Computed values

| formula | space group | system | method | remark | ω_max(Γ) [cm^-1] | measured |
|---|---|---|---|---|---|---|
| Ba4NiO6 | R-3c | - | r2SCAN+U | without LO-TO splitting | 487 | - |
| CaNiPb | P4/nmm | - | PET-OMat-S (machine-learned potential) | without LO-TO splitting | 171 | - |
| Pb5SnS5Te | P3m1 | ε_biax = -3% in the (11-20) plane | rVV10 | without LO-TO splitting | 234 | - |
| InGa4P5 | R3m | - | r2SCAN | without LO-TO splitting | 389 | - |
| Cd3Cu2ZnO6 | C2 | - | PBEsol | without LO-TO splitting | 561 | - |
| Mn2(PO4)(P2O7) | P-1 | - | r2SCAN+U | without LO-TO splitting | 1228 | - |
| TiGeSi2O8 | Immm | +1.6% biaxial strain in (001), no Poisson relaxation | PBEsol | without LO-TO splitting | 857 | - |
| Ca3InAs2N | Immm | - | r2SCAN | has imaginary modes; without LO-TO splitting | 508 | - |
| MnGaAlO4 | Cmcm | - | r2SCAN+U | without LO-TO splitting | 800 | - |
| AuSnSb2 | Cmmm | - | PBEsol | without LO-TO splitting | 141 | - |
| CuIn4AlSe8 | P-42m | - | HSE06 | without LO-TO splitting | 367 | - |
| RbCl2 | I4/mmm | - | PBEsol | without LO-TO splitting | 359 | - |
| CuMn2O4 | I41/amd | - | r2SCAN+U | has imaginary modes; without LO-TO splitting | 610 | - |
| ceria (CeO2) | - | ε_biax = +1.5% in the (111) plane | r2SCAN | without LO-TO splitting | 427 | unstrained CeO2 (fluorite, Fm-3m): highest zone-centre phonon 465 cm⁻¹ |
| wurtzite-derived BeSiN2 | - | - | PBEsol | without LO-TO splitting | 929 | - |
| C6H4ClNO2 | P1 | at 2 gigapascals | rVV10 | without LO-TO splitting | 3151 | - |
| Ba2Zn2SiGe | P-6m2 | - | PBEsol | without LO-TO splitting | 255 | - |
| ReSeTe | Pm | - | HSE06+D3(BJ) | without LO-TO splitting | 276 | - |
| MgCd3Te4 | P-43m | - | PBEsol | without LO-TO splitting | 245 | - |
| HfSiGe2O8 | C2/m | - | PBEsol | without LO-TO splitting | 826 | - |
| orthorhombic SrHfO3 | Pnma | - | r2SCAN | without LO-TO splitting | 813 | - |
| La2GeMoO8 | I-4 | ε_biax = +2.4% in the (001) plane | PBEsol | without LO-TO splitting | 866 | - |
| CN | Pnnm | -4.5% biaxial strain in (010), no Poisson relaxation | HISS | without LO-TO splitting | 1627 | unstrained CN (Pbca): highest zone-centre phonon 2340 cm⁻¹ (20 K, Raman spectroscopy) |
| NiPdAu7 | P-31m | - | EAM (force field) | without LO-TO splitting | 172 | - |
| HfAg2In | P2/m | - | PBEsol | without LO-TO splitting | 178 | - |
| cubic inverse perovskite Ca3GeO | - | - | SOGGA | without LO-TO splitting | 348 | - |
| Sc4GeO8 | C2/m | constrained to the Ga4GeO8 lattice | PBEsol | without LO-TO splitting | 772 | - |
| Cd3HgSe4 | P-43m | - | GAM | without LO-TO splitting | 153 | - |
| CsLi2Sb | R-3m | - | PBEsol+D3(BJ) | without LO-TO splitting | 418 | - |
| SrGeO3 | C2/c | - | r2SCAN | without LO-TO splitting | 856 | - |
| Ag2CuPTe4 | I-4 | - | r2SCAN+rVV10 | without LO-TO splitting | 307 | - |
| CdZnSi2P4 | I-4 | - | r2SCANh | without LO-TO splitting | 496 | - |